Simulation summary

Q: What does PBEsol give for Na2BaO (P4/nmm)?
A: The ΔEf is -1.25 eV per atom.

Task: estimate the DD-RSH-CAM with spin-orbit coupling result for Cs2(N3)Cl (I4/mmm).
Answer: theoretical band-gap energy 7.40 eV

Q: What does r²SCAN+U give for Cr5O12 (R-3, rhombohedral)?
A: The minimum splitting between the top two valence bands near the VBM is 0.00 eV, the mh* along the lightest direction is 20.24 m_e, the hole effective mass in the heaviest direction is 30.12 m_e, the vertical energy spacing from the valence band edge to the next band below is 0.07 eV, the absolute CBM offset between spin channels is 0.00 eV and the depth of the highest opposite-spin valence state below the valence band maximum is 0.00 eV.

Task: estimate the PBEsol result for MgHgSe2 (R3m, rhombohedral).
Answer: crystal density 5.771 g/cm3, average nearest-neighbor distance ⟨dNN⟩ 2.598 Å, a-axis length 4.293 Å, unit cell dimension c 20.71 Å and mean distance between the mercury site and the 4 closest atoms 2.651 Å

As measured, Ga (Cmce) has a highest zone-centre phonon of 246 cm⁻¹ (Raman scattering).
Q: What does MACE-MPA-0 (machine-learned potential) give for α-Ga (remark: without LO-TO splitting)?
A: The maximum zone-center phonon frequency (no LO-TO splitting) is 197 cm^-1.

Q: What does PBEsol give for ZnSiN2 (R-3m) (+2% biaxial strain in the (11-20) plane, other dimensions held)?
A: The total energy per atom referenced to zero strain is 11.52 meV per atom and the mean in-plane stress (negative in compression) is 11.42 GPa.

Task: estimate the r2SCAN result for LaPt2Ag3 (P6/mmm, hexagonal).
Answer: crystal density 11.86 g/cm3, ΔE vs. competing phases 106 meV per atom, crystal binding energy relative to isolated atoms 4.46 eV per atom and DOS at EF 0.25 per eV per atom

Task: estimate the r2SCAN result for CuAsP (P2_1/c, monoclinic).
Answer: ΔE vs. competing phases 23 meV per atom

Q: What does PBEsol, at 300 K with vibrations give for Y2Ag2Au (I4/mmm, tetragonal)?
A: The vibrationally corrected PBEsol equilibrium volume at 300 K is 21.54 A^3/atom.

Q: What does r²SCAN+rVV10 give for CuMgScS3 (P63mc)?
A: The crystal density is 3.51 g/cm3 and the crystal binding energy relative to isolated atoms is 4.75 eV per atom.

Task: estimate the r2SCAN result for HfOsSi (Amm2, orthorhombic).
Answer: ΔEf -0.89 eV per atom

Measurements on MoC (hexagonal) find a Poisson's ratio of 0.204. Measurements on MoC (phase not stated) find a Debye temperature of 620 K.
Task: estimate the PET-OMAD-S (machine-learned potential) result for γ-MoC (P-6m2, hexagonal).
Answer: elastic stiffness constant C44 208.9 GPa, Voigt-Reuss-Hill Poisson ratio ν_VRH 0.231, longitudinal sound velocity vl (polycrystalline) 8.293 km/s, speed of sound (shear waves, polycrystal) 4.904 km/s and elastic Debye temperature θD 746.6 K

Q: What does r²SCAN+U give for Ba3BiMnF5 (R-3m, rhombohedral)?
A: The ΔEf is -3.24 eV per atom.

Q: What does PW91 give for Ti2AlN (P6_3/mmc, hexagonal) (pressure: 15 GPa)?
A: The density of electronic states g(E) within roughly 0.2 eV on either side of the Fermi level is 0.435 states/eV per atom.

Task: estimate the PBE result for WMo3Te8 (Imm2) (-0.5% uniaxial strain along [100]) (remark: doubtful).
Answer: conduction-band effective mass 0.48 m_e

Measurements on CsI (Fm-3m) find a = 7.66 Å (β, rock-salt). Measurements on CsI (cubic, Pm-3m) find a density of 4.51 g/cm³ (298 K).
Task: estimate the PBEsol result for rock-salt CsI.
Answer: crystal density 3.861 g/cm3, average nearest-neighbor distance ⟨dNN⟩ 3.823 Å, a-axis length 7.646 Å and mean distance between the cesium site and the 6 closest atoms 3.823 Å

Task: estimate the LDA result for a nanosheet of rhombohedral BN (1 ML).
Answer: cleavage energy 0.16 J m⁻²

Q: What does PET-OMat-S+D3(BJ) (machine-learned potential) give for a nanosheet of BiSbSe2Te (R3m, rhombohedral) (2L)?
A: The cleavage energy is 0.38 J m⁻².

Q: What does WC give for Pb3S2Se (I4/mmm)?
A: The conduction-band effective mass is 0.13 m_e.

Q: What does scattering in proportion to the density of states in r²SCAN with spin-orbit coupling give for Sr2BeN2 (I4/mmm, tetragonal) (temperature: 300, doping: 20)?
A: The thermopower at 300 K for electron doping of 10²⁰ cm⁻³ in the DOS scattering model is -22 μV K⁻¹ and the Seebeck coefficient at 300 K and a hole concentration of 10²⁰ cm⁻³ (scattering rate proportional to the DOS) is 118 μV K⁻¹.

Q: What does PBEsol give for GaSb (P3m1, trigonal)?
A: The theoretical HOMO-LUMO energy gap ΔEHL is 0.073 eV.

Q: What does r²SCAN+rVV10 give for Bi4O7 (P-1, triclinic)?
A: The εs is 34.0.

Task: estimate the r2SCAN result for MoReB2 (Amm2).
Answer: crystal density 12.46 g/cm3, ΔE vs. competing phases 130 meV per atom, crystal binding energy relative to isolated atoms 6.70 eV per atom and DOS at EF 0.42 per eV per atom

Q: What does PBEsol give for MoWC (Pmn2_1, orthorhombic)?
A: The longitudinal sound velocity vl (polycrystalline) is 6.555 km/s, the speed of sound (shear waves, polycrystal) is 3.633 km/s and the elastic Debye temperature θD is 523.0 K.